We ran MACE-MPA-0 (machine-learned potential) on Sn<sub>3</sub>Ge<sub>8</sub>C (space group P3m1, trigonal) and found that its elastic tensor component C<sub>44</sub> is 21.57 GPa, its polycrystalline Poisson's ratio ν (Hill average) is 0.311, its theoretical Vickers hardness (H<sub>v</sub>, empirical model) is 3.707 GPa, its polycrystalline P-wave velocity is 4.077 km s⁻¹, its polycrystalline shear wave velocity is 2.137 km s⁻¹ and its θ<sub>D</sub>^el is 245.2 K.
We ran PET-MAD-S 1.6 (machine-learned potential) on Ag2Zn3Al (space group R-3m) and found that its elastic tensor component C<sub>44</sub> is 34.69 GPa, its polycrystalline Poisson's ratio ν (Hill average) is 0.324, its polycrystalline P-wave velocity is 4.242 km s⁻¹, its polycrystalline shear wave velocity is 2.166 km s⁻¹ and its θ<sub>D</sub>^el is 290.5 K.
We ran HISS on BiSr<sub>3</sub>Br<sub>3</sub> (space group Pm-3m, cubic) and found that its elastic tensor component C<sub>44</sub> is 12.03 GPa, its polycrystalline Poisson's ratio ν (Hill average) is 0.236, its polycrystalline P-wave velocity is 3.383 km s⁻¹, its polycrystalline shear wave velocity is 1.988 km s⁻¹ and its θ<sub>D</sub>^el is 193.9 K.
When Ba3TiS4O (space group R3m) is calculated with MACE-MPA-0 (machine-learned potential), the elastic tensor component C<sub>44</sub> is 10.09 GPa, the polycrystalline Poisson's ratio ν (Hill average) is 0.382, the polycrystalline P-wave velocity is 4.035 km s⁻¹, the polycrystalline shear wave velocity is 1.761 km s⁻¹ and the θ<sub>D</sub>^el is 190.3 K.
When Ba2SrBr6 (space group P-62m) is calculated with SevenNet-l3i5 (machine-learned potential), the elastic tensor component C<sub>44</sub> is 13.58 GPa, the polycrystalline Poisson's ratio ν (Hill average) is 0.334, the polycrystalline P-wave velocity is 3.095 km s⁻¹, the polycrystalline shear wave velocity is 1.546 km s⁻¹ and the θ<sub>D</sub>^el is 159.9 K.
When Al<sub>4</sub>PtCo<sub>2</sub>Ru (space group R-3m, rhombohedral) is calculated with MACE-MPA-0 (machine-learned potential), the elastic tensor component C<sub>44</sub> is 72.15 GPa, the polycrystalline Poisson's ratio ν (Hill average) is 0.309, the polycrystalline P-wave velocity is 5.905 km s⁻¹, the polycrystalline shear wave velocity is 3.103 km s⁻¹ and the θ<sub>D</sub>^el is 440.9 K.
We ran PET-OMat-S (machine-learned potential) on Ti<sub>2</sub>TaSiC<sub>4</sub> (space group P3m1, trigonal) and found that its elastic tensor component C<sub>44</sub> is 66.21 GPa, its polycrystalline Poisson's ratio ν (Hill average) is 0.335, its polycrystalline P-wave velocity is 6.808 km s⁻¹, its polycrystalline shear wave velocity is 3.393 km s⁻¹ and its θ<sub>D</sub>^el is 483.8 K.
When Al<sub>2</sub>Ir<sub>2</sub>FeMnTi<sub>2</sub> (space group P-4m2, tetragonal) is calculated with PET-OMat-S (machine-learned potential), the elastic tensor component C<sub>44</sub> is 110.8 GPa, the polycrystalline Poisson's ratio ν (Hill average) is 0.283, the polycrystalline P-wave velocity is 5.873 km s⁻¹, the polycrystalline shear wave velocity is 3.233 km s⁻¹ and the θ<sub>D</sub>^el is 450.4 K.
We ran DFT-r2SCAN on RhSn2 (space group Fm-3m) and found that its elastic tensor component C<sub>44</sub> is 32.16 GPa, its polycrystalline Poisson's ratio ν (Hill average) is 0.365, its polycrystalline P-wave velocity is 4.248 km s⁻¹, its polycrystalline shear wave velocity is 1.961 km s⁻¹ and its θ<sub>D</sub>^el is 237.1 K.
When PbSn<sub>2</sub>Si<sub>5</sub> (space group P-42m, tetragonal) is calculated with SevenNet-0 (machine-learned potential), the elastic tensor component C<sub>44</sub> is 19.31 GPa, the polycrystalline Poisson's ratio ν (Hill average) is 0.365, the polycrystalline P-wave velocity is 4.167 km s⁻¹, the polycrystalline shear wave velocity is 1.918 km s⁻¹ and the θ<sub>D</sub>^el is 215.8 K.
We ran SevenNet-l3i5 (machine-learned potential) on Ga<sub>2</sub>CuMg<sub>6</sub> (space group P-62m, hexagonal) and found that its elastic tensor component C<sub>44</sub> is 15.44 GPa, its polycrystalline Poisson's ratio ν (Hill average) is 0.370, its polycrystalline P-wave velocity is 4.443 km s⁻¹, its polycrystalline shear wave velocity is 2.020 km s⁻¹ and its θ<sub>D</sub>^el is 251.7 K.
We ran PET-OMAD-S (machine-learned potential) on ZnPtSr (space group P-6m2, hexagonal) and found that its elastic tensor component C<sub>44</sub> is 22.97 GPa, its polycrystalline Poisson's ratio ν (Hill average) is 0.342, its polycrystalline P-wave velocity is 3.374 km s⁻¹, its polycrystalline shear wave velocity is 1.652 km s⁻¹ and its θ<sub>D</sub>^el is 194.6 K.
When GaNi<sub>6</sub>Mg (space group P4/mmm, tetragonal) is calculated with MACE-MPA-0 (machine-learned potential), the elastic tensor component C<sub>44</sub> is 100.4 GPa, the polycrystalline Poisson's ratio ν (Hill average) is 0.299, the polycrystalline P-wave velocity is 5.416 km s⁻¹, the polycrystalline shear wave velocity is 2.900 km s⁻¹ and the θ<sub>D</sub>^el is 422.9 K.
In the lab, Sc2O3 (Ia-3) shows a longitudinal speed of sound of 8.8 km/s (at room temperature, by ultrasonic pulse-echo, on a polycrystal). In the lab, unstrained Sc2O3 (Ia-3) shows a Poisson's ratio of 0.288 (polycrystal, 99.8% dense, ultrasonic pulse-echo) and a transverse speed of sound of 4.801 km/s (polycrystal, 99.8% dense, ultrasonic pulse-echo). We ran MACE-MPA-0+D3(BJ) (machine-learned potential) on Sc<sub>2</sub>O<sub>3</sub> (space group P6<sub>3</sub>/mmc, hexagonal) (on the lattice of Ga2O3) and found that its elastic tensor component C<sub>44</sub> is 72.53 GPa, its polycrystalline Poisson's ratio ν (Hill average) is 0.402, its polycrystalline P-wave velocity is 9.431 km s⁻¹, its polycrystalline shear wave velocity is 3.813 km s⁻¹ and its θ<sub>D</sub>^el is 588.8 K.
When BiAu<sub>3</sub>Na<sub>2</sub>RbP (space group R3m, rhombohedral) is calculated with SevenNet-0 (machine-learned potential) (remark: doubtful: it relaxed to a cell whose proportions differ from the given one's by over 8%), the elastic tensor component C<sub>44</sub> is 8.80 GPa, the polycrystalline Poisson's ratio ν (Hill average) is 0.333, the polycrystalline P-wave velocity is 2.006 km s⁻¹, the polycrystalline shear wave velocity is 1.004 km s⁻¹ and the θ<sub>D</sub>^el is 110.0 K.
When Ca2AgInTe4 (space group I-42m) is calculated with PET-MAD-S 1.6+D3(BJ) (machine-learned potential), the elastic tensor component C<sub>44</sub> is 6.02 GPa and the polycrystalline Poisson's ratio ν (Hill average) is 0.431.
We ran PET-OMat-S (machine-learned potential) on Hf4AuC2As (space group P-6m2) and found that its elastic tensor component C<sub>44</sub> is 81.46 GPa, its polycrystalline Poisson's ratio ν (Hill average) is 0.294, its polycrystalline P-wave velocity is 4.548 km s⁻¹, its polycrystalline shear wave velocity is 2.457 km s⁻¹ and its θ<sub>D</sub>^el is 322.5 K.
We ran MACE-MPA-0 (machine-learned potential) on In<sub>2</sub>Au<sub>3</sub>Sc<sub>2</sub> (space group R-3m, rhombohedral) and found that its elastic tensor component C<sub>44</sub> is 11.14 GPa, its polycrystalline Poisson's ratio ν (Hill average) is 0.389, its polycrystalline P-wave velocity is 3.050 km s⁻¹, its polycrystalline shear wave velocity is 1.299 km s⁻¹ and its θ<sub>D</sub>^el is 157.0 K.
We ran PET-OMat-S (machine-learned potential) on PtIrLa (space group P-6m2, hexagonal) and found that its elastic tensor component C<sub>44</sub> is 23.08 GPa, its polycrystalline Poisson's ratio ν (Hill average) is 0.373, its polycrystalline P-wave velocity is 3.722 km s⁻¹, its polycrystalline shear wave velocity is 1.673 km s⁻¹ and its θ<sub>D</sub>^el is 198.2 K.
When SnPbSc<sub>2</sub>O<sub>6</sub> (space group R-3, rhombohedral) is calculated with PET-MAD-S 1.6 (machine-learned potential), the elastic tensor component C<sub>44</sub> is 47.14 GPa, the polycrystalline Poisson's ratio ν (Hill average) is 0.310, the polycrystalline P-wave velocity is 5.942 km s⁻¹, the polycrystalline shear wave velocity is 3.115 km s⁻¹ and the θ<sub>D</sub>^el is 429.0 K.
We ran SevenNet-0 (machine-learned potential) on CrInO<sub>3</sub> (space group R-3, rhombohedral) and found that its elastic tensor component C<sub>44</sub> is 64.20 GPa, its polycrystalline Poisson's ratio ν (Hill average) is 0.350, its polycrystalline P-wave velocity is 6.540 km s⁻¹, its polycrystalline shear wave velocity is 3.145 km s⁻¹ and its θ<sub>D</sub>^el is 463.6 K.
When Na<sub>5</sub>Ge<sub>2</sub> (space group R-3m, rhombohedral) is calculated with SevenNet-0 (machine-learned potential), the elastic tensor component C<sub>44</sub> is 3.00 GPa, the polycrystalline Poisson's ratio ν (Hill average) is 0.367, the polycrystalline P-wave velocity is 3.051 km s⁻¹, the polycrystalline shear wave velocity is 1.400 km s⁻¹ and the θ<sub>D</sub>^el is 160.2 K.
We ran PET-OMAD-S (machine-learned potential) on Al<sub>2</sub>Ag<sub>3</sub>Zn<sub>3</sub> (space group P-62m, hexagonal) (remark: doubtful: the cell is unstable against strain in DFT) and found that its elastic tensor component C<sub>44</sub> is 14.55 GPa, its polycrystalline Poisson's ratio ν (Hill average) is 0.411, its polycrystalline P-wave velocity is 3.792 km s⁻¹, its polycrystalline shear wave velocity is 1.472 km s⁻¹ and its θ<sub>D</sub>^el is 197.9 K.
When Al<sub>4</sub>NP<sub>2</sub>As (space group P3m1, trigonal) is calculated with MACE-MPA-0 (machine-learned potential), the elastic tensor component C<sub>44</sub> is 35.45 GPa, the polycrystalline Poisson's ratio ν (Hill average) is 0.328, the theoretical Vickers hardness (H<sub>v</sub>, empirical model) is 5.486 GPa, the polycrystalline P-wave velocity is 7.040 km s⁻¹, the polycrystalline shear wave velocity is 3.558 km s⁻¹ and the θ<sub>D</sub>^el is 447.3 K.